When gallium beta-alumina (Al11GaO17) is calculated with r²SCAN+rVV10, the ρ_calc is 3.46 g/cm³, the E_compound − E_competing phases is 79 meV per atom and the atomisation energy per atom is 6.37 eV atom⁻¹.
We ran r²SCAN on MgBaSbH [No. 156] and found that its ΔHf is -0.91 eV atom⁻¹.
We ran r²SCAN+rVV10 on monoclinic Ga2Se3 and found that its conduction-band effective mass is 0.19 m_0.
We ran VASP (PBEsol with hybrid band edges) on InAs:Mg ([Mg] = 10^20.65 cm⁻³, growth temperature 900 °C, anion share 0.7) and found that its log10 of the free hole concentration p in cm⁻³ is 11.49, its compensating charge density (log10 of the value in cm⁻³) is 20.27, its decimal logarithm of the solubility in atoms per cubic centimetre is 20.38 and its solute supersaturation Δμ is 0.0437 eV.
We ran r²SCAN+rVV10, for the best-conducting or the mean polarisation on CsScF3 [P63/mmc] and found that its interband onset energy (interband ε₂ = 1, best-conducting or average polarisation) is 8.93 eV and its lowest plasmon energy (best-conducting or mean polarization) is 2.97 eV.
Experimentally, K3B6O10Cl (R3m) has a volume of 12.91 Å³/atom (293 K, diffraction). When K3B6O10Cl [No. 160] is calculated with r²SCAN, the V/N is 13.0 Å³ per atom.
We ran r²SCAN+rVV10 on Th2CsTe6 [No. 38] and found that its ρ_calc is 6.59 g/cm³, its E_compound − E_competing phases is -55 meV per atom, its atomisation energy per atom is 4.49 eV atom⁻¹ and its DOS at EF is 0.09 per eV per atom.
When TcAgCl6 [No. 7] is calculated with r²SCAN+rVV10, the ΔHf is -0.86 eV atom⁻¹.
When the CuCo2(110) surface [No. 139] (9.0 Å film) is calculated with GGA-PBE, the electronic density of states near the Fermi level (within about 0.2 eV) is 0.961 states/eV per atom, the spin polarization near the Fermi level is -64.03 % and the largest local magnetic moment (spin contribution) is 1.833 μB.
We ran vdW-DF3-opt2 on HgPO2F2 [P-1] and found that its ΔHf is -1.98 eV atom⁻¹.
We ran GGA-PBEsol on Zr6ReSb2 [P-62m] and found that its magnetization M is 0.00 μB/atom.
When TcFeLiO4 [No. 74] is calculated with HSE, the V/N is 10.6 Å³ per atom.